Co2Zn20Zr (Fd-3m) | DFT-r2SCAN | 11 component of the elastic stiffness tensor in Voigt notation: 194 GPa | 12 component of the elastic stiffness tensor in Voigt notation: 76.3 GPa | 44 component of the elastic stiffness tensor in Voigt notation: 73.1 GPa
Nb2NiRh3 (Cmmm) | DFT-r2SCAN | 11 component of the elastic stiffness tensor in Voigt notation: 323 GPa | 12 component of the elastic stiffness tensor in Voigt notation: 192 GPa | 13 component of the elastic stiffness tensor in Voigt notation: 211 GPa | 22 component of the elastic stiffness tensor in Voigt notation: 343 GPa | 23 component of the elastic stiffness tensor in Voigt notation: 185 GPa | 33 component of the elastic stiffness tensor in Voigt notation: 378 GPa
Sc5RuAg4 (P4/mmm) | DFT-r2SCAN | 11 component of the elastic stiffness tensor in Voigt notation: 152 GPa | 12 component of the elastic stiffness tensor in Voigt notation: 69.2 GPa | 13 component of the elastic stiffness tensor in Voigt notation: 79.4 GPa | 33 component of the elastic stiffness tensor in Voigt notation: 125 GPa | 44 component of the elastic stiffness tensor in Voigt notation: 45.4 GPa | 66 component of the elastic stiffness tensor in Voigt notation: 38.5 GPa
C8H8Br2CoN4 (I4122) | r2SCAN+rVV10 | 11 component of the elastic stiffness tensor in Voigt notation: 29.4 GPa | 12 component of the elastic stiffness tensor in Voigt notation: 9.8 GPa | 13 component of the elastic stiffness tensor in Voigt notation: 21.8 GPa | 33 component of the elastic stiffness tensor in Voigt notation: 56.6 GPa | 44 component of the elastic stiffness tensor in Voigt notation: 13.3 GPa | 66 component of the elastic stiffness tensor in Voigt notation: 8.2 GPa
PdSn2Sr2 (C2/m) | DFT-r2SCAN | 11 component of the elastic stiffness tensor in Voigt notation: 69.6 GPa | 12 component of the elastic stiffness tensor in Voigt notation: 32.4 GPa | 13 component of the elastic stiffness tensor in Voigt notation: 32.1 GPa | 22 component of the elastic stiffness tensor in Voigt notation: 89.7 GPa | 23 component of the elastic stiffness tensor in Voigt notation: 35.2 GPa | 33 component of the elastic stiffness tensor in Voigt notation: 81.0 GPa
Cs3Na2P3Sn (Cmce) | r2SCAN+rVV10 | 44 component of the elastic stiffness tensor in Voigt notation: 10.4 GPa | 55 component of the elastic stiffness tensor in Voigt notation: 8.3 GPa | 66 component of the elastic stiffness tensor in Voigt notation: 18.0 GPa
CsCl-type CdLu | DFT-r2SCAN | 11 component of the elastic stiffness tensor in Voigt notation: 90.3 GPa | 12 component of the elastic stiffness tensor in Voigt notation: 57.8 GPa | 44 component of the elastic stiffness tensor in Voigt notation: 55.2 GPa
CaCrO4 (Cmcm) | DFT-r2SCAN | 44 component of the elastic stiffness tensor in Voigt notation: 24.1 GPa | 55 component of the elastic stiffness tensor in Voigt notation: 41.5 GPa | 66 component of the elastic stiffness tensor in Voigt notation: 11.8 GPa
AlIrTi (P-62m) | DFT-r2SCAN | 11 component of the elastic stiffness tensor in Voigt notation: 337 GPa | 12 component of the elastic stiffness tensor in Voigt notation: 178 GPa | 13 component of the elastic stiffness tensor in Voigt notation: 111 GPa | 33 component of the elastic stiffness tensor in Voigt notation: 298 GPa | 44 component of the elastic stiffness tensor in Voigt notation: 94.7 GPa
AuRh4Sc5 (P4/mmm) | DFT-r2SCAN | 11 component of the elastic stiffness tensor in Voigt notation: 230 GPa | 12 component of the elastic stiffness tensor in Voigt notation: 91.7 GPa | 13 component of the elastic stiffness tensor in Voigt notation: 104 GPa | 33 component of the elastic stiffness tensor in Voigt notation: 214 GPa | 44 component of the elastic stiffness tensor in Voigt notation: 54.1 GPa | 66 component of the elastic stiffness tensor in Voigt notation: 49.5 GPa
potassium zirconium fluoride (C2/c) | DFT-r2SCAN | 46 component of the elastic stiffness tensor in Voigt notation: -7.3 GPa
Y3Cu2Ag4 (C2/m) | DFT-r2SCAN | 44 component of the elastic stiffness tensor in Voigt notation: 21.1 GPa | 55 component of the elastic stiffness tensor in Voigt notation: 21.2 GPa | 66 component of the elastic stiffness tensor in Voigt notation: 20.7 GPa | 15 component of the elastic stiffness tensor in Voigt notation: -14.6 GPa | 25 component of the elastic stiffness tensor in Voigt notation: -27.1 GPa | 35 component of the elastic stiffness tensor in Voigt notation: -9.1 GPa
CH2ClHgN5 (P21/c) | r2SCAN+rVV10 | 44 component of the elastic stiffness tensor in Voigt notation: 7.7 GPa | 55 component of the elastic stiffness tensor in Voigt notation: 45.9 GPa | 66 component of the elastic stiffness tensor in Voigt notation: 9.7 GPa | 15 component of the elastic stiffness tensor in Voigt notation: 32.2 GPa | 25 component of the elastic stiffness tensor in Voigt notation: 5.2 GPa | 35 component of the elastic stiffness tensor in Voigt notation: 28.7 GPa
red zinc diphosphide | DFT-r2SCAN | 11 component of the elastic stiffness tensor in Voigt notation: 126 GPa | 12 component of the elastic stiffness tensor in Voigt notation: 56.1 GPa | 13 component of the elastic stiffness tensor in Voigt notation: 49.0 GPa | 33 component of the elastic stiffness tensor in Voigt notation: 134 GPa | 44 component of the elastic stiffness tensor in Voigt notation: 49.1 GPa | 66 component of the elastic stiffness tensor in Voigt notation: 67.0 GPa [expt.: C11 = 102.1 GPa (by ultrasound, on a single crystal), C12 = 30.8 GPa (by ultrasound, on a single crystal), C33 = 115.7 GPa (single crystal, ultrasonic velocities), C44 = 42.9 GPa (by ultrasound, on a single crystal), C66 = 52.1 GPa (by ultrasound, on a single crystal)]
KCa(NH2)3 (P21/c) | DFT-r2SCAN | 46 component of the elastic stiffness tensor in Voigt notation: -2.4 GPa
B3Pt4 (C2/c) | DFT-r2SCAN | 44 component of the elastic stiffness tensor in Voigt notation: 34.3 GPa | 55 component of the elastic stiffness tensor in Voigt notation: 42.5 GPa | 66 component of the elastic stiffness tensor in Voigt notation: 24.3 GPa | 15 component of the elastic stiffness tensor in Voigt notation: 22.3 GPa | 25 component of the elastic stiffness tensor in Voigt notation: 26.8 GPa | 35 component of the elastic stiffness tensor in Voigt notation: -18.8 GPa
In5IrLa (P4/mmm) | DFT-r2SCAN | 11 component of the elastic stiffness tensor in Voigt notation: 145 GPa | 12 component of the elastic stiffness tensor in Voigt notation: 39.7 GPa | 13 component of the elastic stiffness tensor in Voigt notation: 49.0 GPa | 33 component of the elastic stiffness tensor in Voigt notation: 131 GPa | 44 component of the elastic stiffness tensor in Voigt notation: 40.9 GPa | 66 component of the elastic stiffness tensor in Voigt notation: 39.6 GPa
Ca3MgFe2(CO3)6 (P-1) | r2SCAN+U | 44 component of the elastic stiffness tensor in Voigt notation: 41.4 GPa | 55 component of the elastic stiffness tensor in Voigt notation: 39.4 GPa | 66 component of the elastic stiffness tensor in Voigt notation: 45.0 GPa | 14 component of the elastic stiffness tensor in Voigt notation: -20.2 GPa | 15 component of the elastic stiffness tensor in Voigt notation: -6.2 GPa | 16 component of the elastic stiffness tensor in Voigt notation: -14.4 GPa
NiP4V3 (Pm) | DFT-r2SCAN | 46 component of the elastic stiffness tensor in Voigt notation: -13.2 GPa
B4Ir2La2Rh3 (Fmmm) | DFT-r2SCAN | 44 component of the elastic stiffness tensor in Voigt notation: 85.9 GPa | 55 component of the elastic stiffness tensor in Voigt notation: 102 GPa | 66 component of the elastic stiffness tensor in Voigt notation: 85.8 GPa
Ag5Ba2BiS6 (C2/m) | DFT-r2SCAN | 46 component of the elastic stiffness tensor in Voigt notation: 1.5 GPa
Bi2MnO6Zn (R3) | r2SCAN+U | 11 component of the elastic stiffness tensor in Voigt notation: 220 GPa | 12 component of the elastic stiffness tensor in Voigt notation: 130 GPa | 13 component of the elastic stiffness tensor in Voigt notation: 56.6 GPa | 33 component of the elastic stiffness tensor in Voigt notation: 158 GPa | 44 component of the elastic stiffness tensor in Voigt notation: 33.4 GPa | 14 component of the elastic stiffness tensor in Voigt notation: 22.8 GPa
copper germanium selenide (Cc) | DFT-r2SCAN | 11 component of the elastic stiffness tensor in Voigt notation: 118 GPa | 12 component of the elastic stiffness tensor in Voigt notation: 46.3 GPa | 13 component of the elastic stiffness tensor in Voigt notation: 39.9 GPa | 22 component of the elastic stiffness tensor in Voigt notation: 118 GPa | 23 component of the elastic stiffness tensor in Voigt notation: 41.3 GPa | 33 component of the elastic stiffness tensor in Voigt notation: 117 GPa
C12H8O2 (P21/c) | r2SCAN+rVV10 | 44 component of the elastic stiffness tensor in Voigt notation: 9.5 GPa | 55 component of the elastic stiffness tensor in Voigt notation: 7.5 GPa | 66 component of the elastic stiffness tensor in Voigt notation: 5.5 GPa | 15 component of the elastic stiffness tensor in Voigt notation: 0.6 GPa | 25 component of the elastic stiffness tensor in Voigt notation: 1.5 GPa | 35 component of the elastic stiffness tensor in Voigt notation: 8.3 GPa